hafnium vanadium telluride HfVTe4 (P2/m) by r2SCAN+rVV10 → nearest neighbours (V–Te) 2.75 Å, nearest neighbours (Hf–Te) 2.85 Å
BiF5 (bismuth(V) fluoride) (I4/m), Hf on the Bi site (HfBi) by HSE06 hybrid DFT → transition level above valence band (+1/0) 1.11 eV, transition level below conduction band (+1/0) 3.00 eV, transition level above valence band (0/-1) 2.71 eV, transition level below conduction band (0/-1) 1.40 eV
Ca8Mg2Ga (C2/m) by r2SCAN meta-GGA → theoretical band gap 0.0 eV
CsKPbTiO4 (R3) by r2SCAN meta-GGA → shear modulus 11 GPa, Young's modulus 31 GPa
intermetallic IrPt2 (P-3m1) by LAK → density of states within about 0.2 eV of the Fermi level 1.488 states/eV per atom, mean Fermi velocity 3.895 10⁵ m/s
(20-21)-oriented intermetallic PrPd3Zn2 surface (P6/mmm) by r2SCAN meta-GGA → work function 3.8 eV
intermetallic Ca2Au7Zn12 (P-6) by r2SCAN meta-GGA (remark: metallic, and in good metals electrons carry most of the heat) → bulk over shear modulus 6.08, longitudinal sound speed 3.25 km/s, transverse sound speed 1.20 km/s, mean sound speed 1.36 km/s, Debye temperature 156 K, minimum lattice thermal conductivity 0.47 W/(m K)
RuNO2F6 (Cmmm), at 6 GPa by HSE06+D3(BJ) → lowest optical phonon at the zone centre (negative if imaginary) -38.81 cm⁻¹
Ba2CuAsP (Pmmn) by r2SCAN+rVV10 → states at the Fermi level per eV per atom of its element (Ba 5d) 0.14, states at the Fermi level per eV per atom of its element (Cu 3d) 0.22, states at the Fermi level per eV per atom of its element (As 4s) 0.009, states at the Fermi level per eV per atom of its element (As 4p) 0.60, states at the Fermi level per eV per atom of its element (P 3p) 0.41
LaCu2Zn4 (I4/mmm) by r2SCAN meta-GGA → volume 16 Å³ per atom
CsNdP4O12 (cesium neodymium tetraphosphate) (P2_1), (100) facet, outermost layer O, subsurface O and P, from the bulk band edges by r2SCAN meta-GGA (remark: 4f levels left out) → surface electron affinity 2.4 eV
SmScO3 (Pnma) by HSE06 hybrid DFT → volume 13 Å³ per atom [experiment: volume = 12.70 Å³/atom (diffraction)]
Na3Ba2SrBiSb2 (Amm2) by HSE06 hybrid DFT → theoretical band gap 1.4 eV
Sn2Te5 (C2/m) by G0W0@r2SCAN (with r2SCAN's spin-orbit coupling added) → theoretical least direct gap by G0W0 with spin-orbit coupling 0.82 eV, theoretical excess of the least direct gap over the band gap by G0W0 with spin-orbit coupling 0.41 eV
GaOF (P4_12_12), at T = 600 K by r2SCAN meta-GGA → lattice thermal conductivity within one 100 nm grain (a) 2.4 W/(m K), lattice thermal conductivity within one 100 nm grain (b) 2.4 W/(m K), lattice thermal conductivity within one 100 nm grain (c) 6.8 W/(m K)
barium zirconium titanium nitride Ba2ZrTiN4 (P4mm) by r2SCAN + SOC (remark: The undoped crystal's own electrons and holes change the coefficient by 10 μV/K or more up to 10¹⁸ per cm³ at 900 K, and the second set's often at heavier doping and lower temperature too. Those values hang on the gap, and on giving electrons and holes the same relaxation time. r2SCAN usually makes a gap too narrow. HSE06 gives these bands a gap of 1.86 eV) → undoped conductivity over relaxation time (600 K) 0.00017 ×10¹⁸ per Ω m s, undoped conductivity over relaxation time (900 K) 0.012 ×10¹⁸ per Ω m s